Calculated properties

## rubidium titanium oxide (Rb4TiO4) (P-1, no. 2)
r²SCAN shifted to the HSE06 gap results
refractive index at 589 nm (at 26° from c): 1.72
refractive index at 589 nm (at 6° from b): 1.73
refractive index at 589 nm (at 32° from a): 1.74

## α-gallium orthophosphate (P3121, no. 152)
r²SCAN shifted to the HSE06 gap results
refractive index at 589 nm (across c): 1.60
refractive index at 589 nm (along c): 1.61
experiment: refractive index = 1.599 (single crystal, in the basal plane), refractive index = 1.611 (single crystal, along c)

## BaSn2GeBr8 (P2/m)
r²SCAN+rVV10 shifted to the HSE06 gap results
refractive index at 589 nm (along b): 2.36
refractive index at 589 nm (at 40° from c): 2.43
refractive index at 589 nm (at 41° from a): 2.49

## C7H7CoNO6 (C2/c, no. 15)
r²SCAN+rVV10 shifted to the HSE06 gap results
refractive index at 589 nm (perpendicular to the ab plane): 1.51
refractive index at 589 nm (along b): 1.86
refractive index at 589 nm (along a): 1.88

## C10H18O6Zn (P21/c, no. 14)
r²SCAN+rVV10 shifted to the HSE06 gap results
refractive index at 589 nm (at 24° from a): 1.67
refractive index at 589 nm (at 39° from c): 1.72
refractive index at 589 nm (along b): 1.73

## Nd2WO6 (neodymium oxytungstate) (C2/c, no. 15)
r²SCAN shifted to the HSE06 gap results
refractive index at 589 nm (along b): 2.07
refractive index at 589 nm (perpendicular to the ab plane): 2.10
refractive index at 589 nm (along a): 2.15

## Rb3BiAs2O8 (P-3m1, no. 164)
r²SCAN shifted to the HSE06 gap with spin–orbit coupling results
refractive index at 589 nm (across c): 1.84
refractive index at 589 nm (along c): 1.87

## C12H7Br3O (P-1)
r²SCAN+rVV10 shifted to the HSE06 gap results
refractive index at 589 nm (at 47° from b): 1.73
refractive index at 589 nm (at 37° from c): 1.87
refractive index at 589 nm (at 49° from a): 2.02

## iron indium chromium oxide (FeInCr2O8) (C2/m, no. 12)
r²SCAN+U shifted to the HSE06 gap results
refractive index at 589 nm (at 24° from a): 1.43
refractive index at 589 nm (along b): 1.20
refractive index at 589 nm (at 23° from c): 2.02

## silver bismuth sulfide (Ag5BiS4) (Immm, no. 71)
r²SCAN shifted to the HSE06 gap results
refractive index at 589 nm (along a): 3.70
refractive index at 589 nm (along b): 3.89
refractive index at 589 nm (along c): 3.67

## copper indium selenide (CuIn3Se5) (P1, no. 1)
r²SCAN+rVV10 shifted to the HSE06 gap results
refractive index at 589 nm (at 34° from c): 3.00
refractive index at 589 nm (at 10° from a): 3.07
refractive index at 589 nm (nearly perpendicular to the ac plane): 3.14

## C28H26CuN4O6 (P-1, no. 2)
r²SCAN+rVV10 shifted to the HSE06 gap results
refractive index at 589 nm (at 49° from b): 1.54
refractive index at 589 nm (at 27° from c): 1.86
refractive index at 589 nm (at 31° from a): 1.96

## FrGaO2 (Ima2)
r²SCAN shifted to the HSE06 gap results
refractive index at 589 nm (along a): 1.86
refractive index at 589 nm (along b): 1.87
refractive index at 589 nm (along c): 1.87

## Ba2CoB2O6 (C2/m, no. 12)
r²SCAN+U shifted to the HSE06 gap results
refractive index at 589 nm (nearly perpendicular to the ab plane): 1.78
refractive index at 589 nm (at 3° from a): 1.87
refractive index at 589 nm (along b): 1.88

## C16H18O2 (Fdd2, no. 43)
r²SCAN+rVV10 shifted to the HSE06 gap results
refractive index at 589 nm (along a): 1.92
refractive index at 589 nm (along b): 1.65
refractive index at 589 nm (along c): 1.81

## In2Mo2O7(SeO3)2·H2O (C2/c, no. 15)
r²SCAN shifted to the HSE06 gap results
refractive index at 589 nm (along a): 1.94
refractive index at 589 nm (along b): 2.05
refractive index at 589 nm (perpendicular to the ab plane): 2.06

## CsNa2TaO4 (I-42m)
r²SCAN shifted to the HSE06 gap results
refractive index at 589 nm (across c): 1.72
refractive index at 589 nm (along c): 1.73

## TiP4O12 (C2/c, no. 15)
r²SCAN shifted to the HSE06 gap results
refractive index at 589 nm (along b): 1.70
refractive index at 589 nm (at 46° from c): 1.72
refractive index at 589 nm (at 16° from a): 1.81

## PbCdSe2O8 (R-3, no. 148)
r²SCAN shifted to the HSE06 gap results
refractive index at 589 nm (across c): 1.96
refractive index at 589 nm (along c): 1.93

## Np2PON (P3m1, no. 156)
r²SCAN shifted to the HSE06 gap results
refractive index at 589 nm (across c): 4.14
refractive index at 589 nm (along c): 4.12

## Rb2CrTiS4 (Fddd)
r²SCAN+rVV10 shifted to the HSE06 gap results
refractive index at 589 nm (along a): 2.44
refractive index at 589 nm (along b): 1.97
refractive index at 589 nm (along c): 2.23

## Cs3TeSe (P-6, no. 174)
r²SCAN+rVV10 shifted to the HSE06 gap results
refractive index at 589 nm (across c): 2.07
refractive index at 589 nm (along c): 2.18

## lithium neptunium molybdenum oxide (Li2NpMo2O10) (P-1, no. 2)
r²SCAN shifted to the HSE06 gap results
refractive index at 589 nm (at 17° from a): 1.86
refractive index at 589 nm (at 34° from b): 1.90
refractive index at 589 nm (at 20° from c): 1.93

## potassium silver thorium chloride (KAgThCl6) (P-31c, no. 163)
r²SCAN+rVV10 shifted to the HSE06 gap results
refractive index at 589 nm (across c): 1.73
refractive index at 589 nm (along c): 1.71

## potassium actinium chloride (KAc2Cl7) (R-3m, no. 166)
r²SCAN+rVV10 shifted to the HSE06 gap results
refractive index at 589 nm (across c): 1.74
refractive index at 589 nm (along c): 1.76

## rubidium manganese osmium oxide (RbMnOsO6) (P312, no. 149)
r²SCAN shifted to the HSE06 gap results
refractive index at 589 nm (across c): 2.69
refractive index at 589 nm (along c): 2.18

## Rb3Na2TlBi2 (P3m1)
r²SCAN shifted to the HSE06 gap with spin–orbit coupling results
refractive index at 589 nm (across c): 2.55
refractive index at 589 nm (along c): 2.63

## YBO3 (yttrium borate) (Cmcm, no. 63)
r²SCAN shifted to the HSE06 gap results
refractive index at 589 nm (along a): 1.79
refractive index at 589 nm (along b): 1.80
refractive index at 589 nm (along c): 1.81

## NaSrP3O9 (P-1)
r²SCAN shifted to the HSE06 gap results
refractive index at 589 nm (at 33° from a): 1.57
refractive index at 589 nm (at 39° from c): 1.58
refractive index at 589 nm (at 39° from b): 1.59

## sodium silver oxide (NaAgO) (I4/mmm, no. 139)
r²SCAN shifted to the HSE06 gap results
refractive index at 589 nm (across c): 2.23
refractive index at 589 nm (along c): 2.05

## rubidium thallium iodide (RbTl4I5) (Immm, no. 71)
r²SCAN shifted to the HSE06 gap with spin–orbit coupling results
refractive index at 589 nm (along a): 2.52
refractive index at 589 nm (along b): 2.54
refractive index at 589 nm (along c): 2.50

## cesium praseodymium actinium selenide (Cs3PrAc2Se6) (C2/m, no. 12)
r²SCAN+rVV10 shifted to the HSE06 gap results
refractive index at 589 nm (perpendicular to the ab plane): 2.25
refractive index at 589 nm (along b): 2.36
refractive index at 589 nm (along a): 2.36